Calculated properties

Q: What does DFT-HSE06 give for the Ge_Al-Y_Al complex in wurtzite aluminium nitride (space group P63mc)?
A: The net spin moment (charge +1) is 0 μB.

Task: estimate the DFT-r2SCAN result for HfGaAl (space group Cmmm).
Answer: states at Fermi level with spin-orbit coupling 0.27 per eV per atom

Q: What does DFT-r2SCAN give for Y5AuZn4 (space group P4/mmm)?
A: The unscreened plasma energy of free electrons is 3.72 eV, the least unscreened plasma energy over polarisations is 3.16 eV, the lowest plasmon is 12.59 eV, the sunlight absorbed by an opaque piece is 46 %, the daylight through a 10 nm film is 29 % and the width of hyperbolic range is 0.00 eV.

Task: estimate the DFT-r2SCAN result for V6CrPt (space group Amm2).
Answer: field gradient Vzz (Cr) -1.13 ×10²¹ V/m², quadrupole coupling size (Cr) 4.11 MHz and highest NQR line (Cr) 2.05 MHz

Q: What does r2SCAN+rVV10 give for CuPS3 (space group R-3)?
A: The mean Bader basin volume (Cu) is 11.1 Å³, the mean Bader basin volume (P) is 10.8 Å³ and the mean Bader basin volume (S) is 24.2 Å³.

Q: What does DFT-r2SCAN give for Sr14Ni7O27 (space group P3)?
A: The energy of formation is -2.27 eV/atom.

Q: What does DFT-r2SCAN give for SrMgRhGe2 (space group I-4m2)?
A: The mean Bader charge (Sr) is 1.37 e, the mean Bader charge (Mg) is 1.57 e, the mean Bader charge (Rh) is -0.94 e and the mean Bader charge (Ge) is -1.00 e.

Q: What does DFT-r2SCAN give for Zr2PdPtGa2 (space group P-6m2)?
A: The electrons per atom (filled shells, Zr 4d) is 3.0, the band centre from the Fermi level (filled shells, Zr 4d) is -2.49 eV, the electrons per atom (filled shells, Pd 4d) is 9.2, the band centre from the Fermi level (filled shells, Pd 4d) is -3.67 eV, the electrons per atom (filled shells, Pt 5d) is 8.9 and the band centre from the Fermi level (filled shells, Pt 5d) is -3.94 eV.

Q: What does DFT-r2SCAN give for Y2MnNiAl4 (space group Amm2)?
A: The volume is 18.5 Å³/atom.

Q: What does r2SCAN+rVV10 with HSE06 band edges give for Se on Si's site in SiAs4Se8 (space group F-43m)?
A: The zero phonon line (hole capture at charge -2) is 0.52 eV, the relaxation energy (hole capture at charge -2) is 0.36 eV, the mean phonon energy (hole capture at charge -2) is 9 meV, the lower bound on the Huang Rhys factor (hole capture at charge -2) is 42.0 and the classical barrier to nonradiative capture (hole capture at charge -2) is 0.02 eV.

Task: estimate the DFT-r2SCAN result for bismuth cuprate (space group I4cm) (at 300 kelvin).
Answer: lattice thermal conductivity within one 100 nm grain (a) 3.4 W/(m K), lattice thermal conductivity within one 100 nm grain (b) 3.4 W/(m K) and lattice thermal conductivity within one 100 nm grain (c) 4.9 W/(m K)

Q: What does r2SCAN+rVV10 give for melt-quenched amorphous Si-Al-Ba-Sr-O-N (cation ratio Si:Al:Ba:Sr = 42:23:23:12, N/(N+O) = 0.44) (remark: a learned potential made the glass)?
A: The density is 3.94 g/cm³.

Task: estimate the DFT-r2SCAN result for a neutral V_O center in scandium orthoaluminate perovskite (lattice site 8d, (x, y, z) = (0.19, 0.56, 0.69), μ_O at the O-rich limit).
Answer: unrelaxed formation energy 6.94 eV and change of net moment 0.0 μB

Task: estimate the DFT-r2SCAN result for Sr2RhIr (space group Amm2).
Answer: unscreened plasma energy of free electrons 3.23 eV, least unscreened plasma energy over polarisations 2.61 eV, lowest plasmon 8.82 eV, sunlight absorbed by an opaque piece 57 % and width of hyperbolic range 0.00 eV

Task: estimate the DFT-r2SCAN result for Ta4V2Au3C3 (space group C2/c).
Answer: electrons per atom (filled shells, Ta 5d) 3.9, band centre from the Fermi level (filled shells, Ta 5d) -3.53 eV, electrons per atom (filled shells, V 3d) 3.8, band centre from the Fermi level (filled shells, V 3d) -2.38 eV, electrons per atom (filled shells, Au 5d) 9.5 and band centre from the Fermi level (filled shells, Au 5d) -4.98 eV

Q: What does DFT-PBEsol give for zinc monosulfide (space group P3m1) (external pressure of 4 GPa) (remark: without LO-TO splitting)?
A: The top optical phonon is 359 cm-1.
Measurements on ZnS (F-43m) at ambient pressure find a highest zone-centre phonon of 277 cm⁻¹ (Raman scattering at room temperature).

Task: estimate the r2SCAN+rVV10 result for Bi2AlTe2BrCl4 (space group C2/c).
Answer: hole mass (along b) 0.51 m_e and hole mass (along c) 0.89 m_e

Q: What does DFT-PBE give for beta-PbO2 (space group P42/mnm)?
A: The lattice constant a is 5.082 Å and the lattice constant c is 3.440 Å.
Experiment gives it a = 4.941, c = 3.374 Å (plattnerite).

Task: estimate the r2SCAN with HSE06 band edges result for a C_O center in TlCd(NO2)3 (space group R3) (9b lattice site, (x, y, z) = (0.0, 0.77, 0.29), host decomposition phases as chemical reservoirs) (remark: further charges may be stable).
Answer: formation energy with Fermi level at valence band top (charge 0) 6.68 eV

Q: What does DFT-r2SCAN give for the (105) surface of SrNb2Sb2O9 (space group I4/mmm)?
A: The surface energy is 0.40 J/m2.

Task: estimate the optB86b-vdW result for natalyite (NaVSi2O6).
Answer: spin moment of V 1.49 μB

Task: estimate the Stillinger-Weber (force field) result for zinc-blende mercury(II) selenide (space group F-43m) (uniaxially strained by -1.5% along [111]).
Answer: lowest optical phonon at the zone centre (negative if imaginary) 216.5 cm⁻¹

Task: estimate the DFT-r2SCAN result for Ni7Si2P5 (space group Pbcn).
Answer: states at the Fermi level per eV per atom of its element (Ni 3d) 0.32, states at the Fermi level per eV per atom of its element (Si 3p) 0.25 and states at the Fermi level per eV per atom of its element (P 3p) 0.26

Q: What does r2SCAN with spin–orbit coupling give for RbK2LiCl4 (space group Cmcm)?
A: The valence spin splitting is 0.00 meV, the valence spin splitting coefficient α is 0.00 eV Å, the conduction spin splitting is 0.00 meV and the conduction spin splitting coefficient α is 0.00 eV Å.

Q: What does DFT-HSE06 give for HgZn3S4 (space group P-43m)?
A: The lowest optical phonon at the zone centre (negative if imaginary) is 52.50 cm⁻¹.

Q: What does DFT-r2SCAN give for Fe2Ni9Pb (space group P4/mmm)?
A: The transverse speed of sound in a polycrystal is 2.939 km/s and the elastic Debye temperature is 430.4 K.

Q: What does r2SCAN+rVV10 give for LiNpBr4 (space group Imma)?
A: The hole mass (along c) is 17 m_e, the hole mass (along b) is 21 m_e and the hole mass (along a) is 34 m_e.

Q: What does DFT-PBEsol give for CaZn2PCl3 (space group Pm)?
A: The lowest optical phonon at the zone centre (negative if imaginary) is 49.93 cm⁻¹, the mean electronic relative permittivity is 4.529 and the long-wavelength refractive index (mean over directions) is 2.128.

Task: estimate the DFT-PBEsol result for SmAgPb (space group P63mc) (+0.75% shear strain between [1-100] and [0001]).
Answer: largest spin moment on one atom 5.630 μB and shear stress 0.237 GPa

Task: estimate the r2SCAN+rVV10 result for KSrPTe4 (space group P21/m).
Answer: field gradient Vzz (K) 0.97 ×10²¹ V/m², field gradient's asymmetry (K) 0.61, quadrupole coupling size (K) 1.41 MHz, highest NQR line (K) 0.747 MHz, field gradient Vzz (Sr) -2.57 ×10²¹ V/m² and field gradient's asymmetry (Sr) 0.90

Task: estimate the DFT-r2SCAN result for CeGa (space group Cmcm) (remark: doubtful: the cell isn't fully relaxed).
Answer: density of states within about 0.2 eV of the Fermi level 2.345 states/eV per atom, mean Fermi velocity 0.757 10⁵ m/s, spin polarisation near the Fermi level 82.24 % and largest spin moment on one atom 0.925 μB

Task: estimate the BEEF-vdW result for a (110) film of WIr3Co2 (about 8 Å thick (on the ordered crystal's own axes), with Cu for the outermost Co).
Answer: density of states within about 0.2 eV of the Fermi level 1.211 states/eV per atom, spin polarisation near the Fermi level -18.05 % and largest spin moment on one atom 1.220 μB